1. silver phosphate (Ag3PO4) (I-42m), electron carriers: HSE06+SOC max. power factor/τ (T = 300 K) 2.7 ×10¹⁰ W/(m K² s), max. power factor/τ (T = 600 K) 7.5 ×10¹⁰ W/(m K² s), max. power factor/τ (T = 900 K) 14 ×10¹⁰ W/(m K² s)
2. Nb2TiBaO8 (P-3m1), uniaxial strain ε = +1.5% along [11-20]: HSE computed minimum vertical band gap 4.521 eV
3. ZnMn3CN (P-3m1): r²SCAN mean atomic volume 10.7 Å3/atom
4. BaLaRuIn2 (P4/mmm): r²SCAN EFG tensor eigenvalue Vzz for Ba -0.69 ×10²¹ V/m², quadrupole asymmetry parameter for barium 0.00, Ba NQCC (absolute value) 3.93 MHz, highest Ba NQR frequency 1.96 MHz, EFG tensor eigenvalue Vzz for Ru 12.0 ×10²¹ V/m², quadrupole asymmetry parameter for ruthenium 0.00
5. Th2B2C3 (Pnnm): r²SCAN λ_dip (reflectance) 660 nm, reflectivity at the bottom of the spectral dip 38 %
6. ZrCuSiAs-type MnLaAsO: r²SCAN EFG tensor eigenvalue Vzz for O 0.52 ×10²¹ V/m², quadrupole asymmetry parameter for oxygen 0.00, O NQCC (absolute value) 0.322 MHz, highest O NQR frequency 0.097 MHz
7. PaIn2Hg2I6 (C2/m): r2SCAN+rVV10 nearest-neighbour Pa–I distance 3.02 Å, nearest-neighbour In–I distance 3.36 Å, nearest-neighbour Hg–I distance 3.66 Å
8. InAgMg2Se4 (I-42m), under biaxial strain of +1.5% in the (100) plane: PET-OMat-S (machine-learned potential) lowest zone-center optical phonon frequency (negative if imaginary) 43.95 cm^-1
9. Co2Sr2Ge2C (C2/m): r²SCAN EFG tensor eigenvalue Vzz for Sr 2.22 ×10²¹ V/m², quadrupole asymmetry parameter for strontium 0.67, Sr NQCC (absolute value) 16.4 MHz, highest Sr NQR frequency 2.63 MHz, EFG tensor eigenvalue Vzz for Co 2.97 ×10²¹ V/m², quadrupole asymmetry parameter for cobalt 0.54
10. Zn4PtNi2 (I4/mmm): r²SCAN density of states at the Fermi level 0.28 per eV per atom
11. Zn3ZrY2 (10-10) surface (P-3m1), 4.2 Å thin film: r²SCAN DOS within ~0.2 eV of EF 1.127 states/eV per atom
12. AlGaO2Cl2 (Pmm2): r2SCAN+rVV10 (remark: doubtful) hole effective mass (harmonic mean over directions) 1.947 m_e
13. AlPdNiF6 (C2/c): r2SCAN+U electron occupation of the 3d subshell per nickel atom 8.2, barycentre of the filled part of the Ni 3d band referenced to the valence band edge Ev -4.73 eV, electron occupation of the 4d subshell per palladium atom 9.0, barycentre of the filled part of the Pd 4d band referenced to the valence band edge Ev -0.99 eV, electron occupation of the 3p subshell per aluminum atom 0.5, barycentre of the filled part of the Al 3p band referenced to the valence band edge Ev -7.56 eV
14. In2PbNaI6 (R3): r2SCAN+rVV10 density of states at the Fermi level 0.33 per eV per atom
15. ZrCuI6 (C2): HSE computed VBM–CBM gap 1.02 eV
16. R-3m BaTiF6(11-20) on R-3 BaSnF6(11-20): r2SCAN+rVV10 with HSE06 band edges valence-band edge of BaTiF6 above that of BaSnF6 0.587 eV, conduction-band edge of BaTiF6 above that of BaSnF6 -0.526 eV
17. Sr3EuRhO6 (R-3c): r²SCAN ΔE_hull 0.0 meV/atom, cohesive energy (E_coh) 5.38 eV/atom, D_calc 6.42 g/cc
18. Sn4Ir6La (P-6m2): r²SCAN interband contribution to ε2 at 0.5 eV 32, interband contribution to ε2 at 0.75 eV 38, interband contribution to ε2 at 1 eV 32, interband contribution to ε2 at 1.25 eV 25, interband contribution to ε2 at 1.5 eV 26, interband contribution to ε2 at 2 eV 22
19. Sn2Ru3Ta2 (R3m): r²SCAN powder d_eff 97.5 pm/V, maximum second-order NLO coefficient d for co-polarized fundamental and SH waves 230 pm/V, Miller coefficient 0.007 pm/V
20. GaZn3AgS5 (P1): r²SCAN mh* (13° from b) 0.92 m_e, effective mass of holes at 13° to the bc-plane normal 2.0 m_e, hole effective mass at 2° from the normal to the ab plane 5.3 m_e
21. Ni3Na2O6 (P-1): r2SCAN+U magnetic moment 0.18 μB/atom
22. Na4Be4As3P (Imm2): GGA-PBEsol (remark: doubtful) ε(0) 12.2
23. In2Ag3Y (P-3m1): r²SCAN bandwidth of hyperbolic dispersion 0.00 eV, CIELAB chroma 5, CIE 1976 lightness (L*) 82, a* value 1, CIE 1976 colour parameter b* 5, minimum plasma energy over polarizations 4.92 eV
24. AuAs (P-3m1): r²SCAN formation energy from the elements 0.04 eV/atom
25. sudovikovite (platinum diselenide), [11-20], [0001] shear strain component = +0.75%: r2SCAN+D3(BJ) DOS within ~0.2 eV of EF 0.140 states/eV per atom, strain energy 0.101 meV/atom, shear stress σs 0.204 GPa
26. Sn2TiZr2Se10 (P3m1), uniaxial strain ε = -2.4% along [1-100]: rev-vdW-DF2 mean atomic volume 24.8 Å3/atom
27. Cu2LaBaGe2 (P4mm): BEEF-vdW DOS within ~0.2 eV of EF 0.514 states/eV per atom
28. CaSc4Se5 (C2/m): r²SCAN free-carrier plasma energy without interband screening 3.11 eV, smallest principal Drude plasma energy ħω_p 2.19 eV, lowest plasmon frequency 2.17 eV, optical transparency window width ΔE above the plasmon 0.00 eV, −ε′/ε″ (633 nm) 0.96, percentage of solar radiation absorbed by an opaque slab 48 %
29. InZn2O4 (P-1): r²SCAN D_calc 5.66 g/cc, energy above the lowest-energy combination of other phases 76 meV/atom, cohesive energy (E_coh) 3.91 eV/atom
30. Al2EuSi2 (P-3m1): r²SCAN saturation magnetization 0.75 T, DOS spin polarization at EF 71 %; vs experiment: saturation moment per atom 1.4 μB (single crystal, in a saturating field, 2 K, SQUID magnetisation)
31. wurtzite GaN (P63mc), Sn on Ga's site next to interstitial H: HSE binding energy of the complex (Fermi energy at the valence band edge, positive = bound) -0.49 eV, binding energy of the complex (Fermi energy at mid-gap, positive = bound) -0.49 eV, binding energy of the complex (Fermi energy at the conduction band edge, positive = bound) 0.98 eV, binding energy of the complex (neutral defects, positive = bound) 1.71 eV
32. CuZnPt2Ba4Sb4 (Imm2), uniaxial strain ε = -1% along [001]: r²SCAN (remark: without LO-TO splitting) highest-frequency Γ mode without LO–TO splitting 187 cm^-1